Simulation summary

r2SCAN + SOC gives tetragonal In3AgSb2Te2 [P-4m2, no. 115] (remark: The undoped crystal's own electrons and holes change the coefficient by 10 μV/K or more up to 10¹⁹ per cm³ at 300 K, up to 10¹⁹ at 600 K and up to 10²⁰ at 900 K, and the second set's often at heavier doping and lower temperature too. Those values, of which some even have their sign reversed, hang on the gap, and on giving electrons and holes the same relaxation time. r2SCAN usually makes a gap too narrow. HSE06 gives these bands a gap of 0.27 eV) a relaxation-time-normalized electrical conductivity of the undoped crystal parallel to the a axis at room temperature of 0.35 ×10¹⁸ per Ω m s, a relaxation-time-normalized electrical conductivity of the undoped crystal parallel to the a axis at 600 K of 1.0 ×10¹⁸ per Ω m s, a relaxation-time-normalized electrical conductivity of the undoped crystal parallel to the a axis at 900 K of 2.1 ×10¹⁸ per Ω m s, an intrinsic electrical conductivity in the c direction divided by the relaxation time at room temperature of 0.28 ×10¹⁸ per Ω m s, an intrinsic electrical conductivity in the c direction divided by the relaxation time at 600 K of 0.90 ×10¹⁸ per Ω m s and an intrinsic electrical conductivity in the c direction divided by the relaxation time at 900 K of 1.8 ×10¹⁸ per Ω m s. r²SCAN gives monoclinic Pu2Pa2S7 [Cm, no. 8] an atomic volume of 22.0 A^3/atom. r²SCAN gives Sc3Au4Zn2Ga2 [P-3m1] an ε_2 at 0.5 eV excluding the intraband (Drude) term of 74, an ε_2 at 0.75 eV excluding the intraband (Drude) term of 50, an ε_2 at 1 eV excluding the intraband (Drude) term of 36, an ε_2 at 1.25 eV excluding the intraband (Drude) term of 32, an ε_2 at 1.5 eV excluding the intraband (Drude) term of 22 and an ε_2 at 2 eV excluding the intraband (Drude) term of 16. HISS gives the (11-20) surface of Ba2CaAu [R3m] (6.7 Å film) (remark: doubtful: it includes the strain energy of another functional's geometry) a surface formation energy of 0.40 J/m^2. r²SCAN predicts that monoclinic Zn2La3Ge4 [C2/m, no. 12] has a ρλ figure of merit along the worst transport axis of 35.1 ×10⁻¹⁶ Ω m². r2SCAN + SOC gives triclinic BaSi7P10 [P1, no. 1] (remark: The undoped crystal's own electrons and holes change the coefficient by 10 μV/K or more up to 10¹⁸ per cm³ at 900 K, and the second set's often at heavier doping and lower temperature too. Those values hang on the gap, and on giving electrons and holes the same relaxation time. r2SCAN usually makes a gap too narrow. HSE06 gives these bands a gap of 1.38 eV) an undoped electrical conductivity over relaxation time at 600 K of 0.00049 ×10¹⁸ per Ω m s and an undoped electrical conductivity over relaxation time at 900 K of 0.024 ×10¹⁸ per Ω m s. GGA-PBEsol gives HgSe [P3221] (+0.8% uniaxial strain along [1-100]) an atomic volume of 25.5 A^3/atom. Experiment gives unstrained HgSe (F-43m) a volume of 28.15 Å³/atom (diffraction). r2SCAN+U predicts that monoclinic Ga3FeCa4O10 [P2_1/c, no. 14] has an energy above the convex hull of 8 meV atom⁻¹ and a D_calc of 4.42 g/cm3. r2SCAN+rVV10 predicts that rhombohedral Sn3P4 [R-3m, no. 166] has a mean imaginary dielectric constant ε₂ due to interband transitions at wavelengths of 800 to 2500 nm of 17. r²SCAN gives rhombohedral scandium sesquitelluride (Sc2Te3) [R-3c, no. 167] a calculated E_gap of 0.66 eV. r²SCAN gives orthorhombic SnZnTi [Cmmm, no. 65] a perceptual lightness L* of 77, a CIELAB a* of -1, a CIELAB yellow-blue coordinate b* of 3 and a chroma (C*_ab) of 3. r²SCAN gives trigonal Na2SrS2 [P-3m1, no. 164] a conduction-band effective mass of 0.30 m₀.